| Formula | Space group | System | experimental value | Method | Remark | Result |
|---|---|---|---|---|---|---|
| BiInGa2S6 | C2/c | - | - | r2SCAN | - | DOS effective mass m_d* of the conduction band 1.0 m0; 300 K effective density of conduction-band states N_C 2.5e+19 per cm³; splitting between the lowest and second-lowest conduction bands 0.23 eV; effective mass of holes 1.4 m0; valence-band density-of-states effective mass 1.7 m0; 300 K effective density of valence-band states N_V 5.5e+19 per cm³ |
| CsReF8 | P4/nmm | - | - | r2SCAN | - | ΔE_f -2.5 eV per atom |
| BaAg2SnSe2S2 | C2 | - | - | HSE06 + spin-orbit coupling | - | Seebeck coefficient S of the undoped material in its most conductive direction at 600 K -256 μV K⁻¹; Seebeck coefficient S of the undoped material in its most conductive direction at 900 K -156 μV K⁻¹; thermoelectric power of the undoped crystal along its second-best conducting axis at 600 K -10 μV K⁻¹; thermoelectric power of the undoped crystal along its second-best conducting axis at 900 K 44 μV K⁻¹; Seebeck coefficient S of the undoped material at 600 K along the principal axis of lowest conductivity -268 μV K⁻¹; Seebeck coefficient S of the undoped material at 900 K along the principal axis of lowest conductivity -170 μV K⁻¹ |
| TaSiAs | P4/nmm | dilute Si-site B | - | r2SCAN | with a chemical potential of -0.37 eV for the replaced atom | solution enthalpy referenced to the pure solute element 0.45 eV |
| GaGeAsSe | P3m1 | holes | - | HSE06 + spin-orbit coupling | - | Seebeck coefficient at 300 K and a carrier concentration of 1e+18 cm⁻³ 390 μV K⁻¹; Seebeck coefficient at 300 K and a carrier concentration of 1e+19 cm⁻³ 202 μV K⁻¹; Seebeck coefficient at 300 K and a carrier concentration of 1e+20 cm⁻³ 66 μV K⁻¹ |
| CuAsSe2 | Cm | - | - | HSE06 | - | calculated minimum direct band gap 0.81 eV; calculated band gap with SOC 0.16 eV; calculated direct gap E_g,dir with spin-orbit coupling included 0.78 eV |
| C3H7N3O5 | C2/c | - | - | r2SCAN+rVV10 | - | energy above the ground-state hull 24 meV per atom; cohesive energy per atom 4.61 eV per atom; mass per unit volume 1.81 g/cm^3 |
| RhPtZn4Si2 | P-6m2 | - | - | r2SCAN | - | absorptive part ε_2 of the interband dielectric function averaged from 800 to 2500 nm 11 |
| WTeCl4 | P-1 | - | - | rVV10 | - | isotropic shear modulus μ (Hill approximation) 6.12 GPa; Young's modulus E in the Hill approximation 16.04 GPa; ν_H 0.311 |
| ZrTiN2 | R-3m | - | - | r2SCAN | - | calculated bandgap energy 0.0 eV |
| cubic Mn3Ga | Fm-3m | - | Mn3Ga (I4/mmm): ordered moment = 2 μB (powder, for Mn, neutron diffraction) | r2SCAN | - | electronic density of states near the Fermi level (within about 0.2 eV) 0.591 states/eV per atom; average Fermi velocity 4.002 10⁵ m/s; spin polarization near E_F -8.99 %; maximum site-projected spin moment 3.877 μB |
| Cs5AsS4F2 | Amm2 | - | - | HSEsol | - | calculated bandgap energy 3.2 eV |
| TaON | C2/m | - | - | r2SCAN | - | energy above the ground-state hull 42 meV per atom; cohesive energy per atom 7.33 eV per atom; mass per unit volume 8.68 g/cm^3; SOC-corrected formation energy -2.131 eV per atom |
| BaCa5Te6 | C2/m | antisite Ba on the Ca sublattice, site 4g at 0 0.33 0, in the growth that favours it most | - | r2SCAN+rVV10 with HSE06 band edges | - | ΔH_f (E_F = E_VBM + E_g/2) 0.31 eV |
| Sr2Pd4In3 | Cmce | - | - | r2SCAN | - | product of resistivity and electron mean free path along the least favourable axis 22.5 ×10⁻¹⁶ Ω m² |
| Rb3VTeSe3 | R3m | - | - | r2SCAN+rVV10 | - | 5p-projected electron count per Te site in the occupied bands 4.9; centre of gravity of the occupied Te 5p states with respect to the top of the valence band -1.03 eV; 4p-projected electron count per Se site in the occupied bands 4.8; centre of gravity of the occupied Se 4p states with respect to the top of the valence band -1.50 eV |